{"compound": "La4NiFe3O12", "space_group": "P-1", "method": "r2SCAN+U", "E_above_hull [meV atom⁻¹]": 9, "Fermi-level density of states [per eV per atom]": 0.07, "band value of the electronic specific heat coefficient [mJ/(mol K²)]": 3.2, "density [g/cm³]": 6.71}
{"compound": "PtGe2", "space_group": "Pnnm", "method": "r²SCAN", "V(300 K) [Å³ per atom]": 17.96, "mass density at 300 K [g/cm³]": 10.49, "bulk modulus without zero-point or thermal effects [GPa]": 111, "heat capacity at constant pressure (T = 300 K) [J/(mol K)]": 73.8, "specific heat c at T = 300 K [kJ/(kg K)]": 0.217, "electronic specific heat C_el [J/(mol K)]": 0.6, "observed": "volume 17.39 Å³/atom (diffraction)"}
{"compound": "TiNbVIn", "space_group": "F-43m", "system": "double counting: fixed, bands: r2scan, kelvin: 600", "method": "r2SCAN+DMFT at 600 K with a fixed double counting", "relative DMFT spectral weight of the magnetic ions at the poorer gap edge (taken as 0 for no gap or a gap set by a wide band) [%]": 0.00, "electronic heat capacity coefficient by DMFT [mJ/(mol K²)]": 12.4}
{"compound": "Yb3Si5", "space_group": "P-62m", "method": "r²SCAN", "E_above_hull [meV atom⁻¹]": 10, "cohesive energy [eV atom⁻¹]": 4.27, "Fermi-level density of states [per eV per atom]": 0.86, "band value of the electronic specific heat coefficient [mJ/(mol K²)]": 16.16, "density [g/cm³]": 6.93, "formation enthalpy with spin-orbit coupling [eV atom⁻¹]": -0.617, "observed": "formation enthalpy -330 kJ/mol (298 K, Knudsen effusion mass spectrometry and weight loss)"}
{"compound": "ZnInAlTeSe3", "space_group": "P1", "method": "r2SCAN+rVV10", "lattice vibrational entropy at 50 K [J/(mol K)]": 39.2, "lattice vibrational entropy at 100 K [J/(mol K)]": 101.5, "lattice vibrational entropy at 200 K [J/(mol K)]": 196.0, "lattice vibrational entropy at 298 K [J/(mol K)]": 259.0, "lattice vibrational entropy at 600 K [J/(mol K)]": 377.3, "lattice vibrational entropy at 1000 K [J/(mol K)]": 465.5}
{"compound": "Zr2PdPt5", "space_group": "Pbam", "method": "r²SCAN", "E_above_hull [meV atom⁻¹]": 6, "cohesive energy [eV atom⁻¹]": 6.56, "Fermi-level density of states [per eV per atom]": 0.13, "band value of the electronic specific heat coefficient [mJ/(mol K²)]": 2.48, "density [g/cm³]": 16.19, "formation enthalpy with spin-orbit coupling [eV atom⁻¹]": -1.045}
{"compound": "Zr2CuAs", "space_group": "P21/m", "method": "r²SCAN", "E_above_hull [meV atom⁻¹]": 18, "cohesive energy [eV atom⁻¹]": 5.35, "Fermi-level density of states [per eV per atom]": 0.66, "band value of the electronic specific heat coefficient [mJ/(mol K²)]": 6.20, "density [g/cm³]": 7.39}
{"compound": "MnCuAuZn", "space_group": "F-43m", "method": "r²SCAN", "E_above_hull [meV atom⁻¹]": 74, "cohesive energy [eV atom⁻¹]": 3.16, "Fermi-level density of states [per eV per atom]": 0.35, "band value of the electronic specific heat coefficient [mJ/(mol K²)]": 3.36, "density [g/cm³]": 11.06, "formation enthalpy with spin-orbit coupling [eV atom⁻¹]": -0.169}